NaAlSi3O8 (P-1): calculated and measured properties

Heat capacity at 300 K: calculated: a learned potential, quasi-harmonic to first order, at constant pressure, without any electrons' part, on a structure that the potential relaxed and DFT didn't 204.1 J/(K mol NaAlSi3O8) | lab: 199.6 J/(mol K) (heat capacity, high albite, 300 K); 204 J/(mol K) (heat capacity, albite); 205.1 J/(mol K) (heat capacity, albite, 298 K); 48.96 cal/(mol K) (heat capacity, albite, 298 K)
Thermal expansion at 300 K: calculated: a learned potential, quasi-harmonic to first order, on a structure that the potential relaxed and DFT didn't 7.96 10⁻⁶/K | lab: 9.63 10⁻⁶/K (295 K); 4.6 10⁻⁶/K (albite)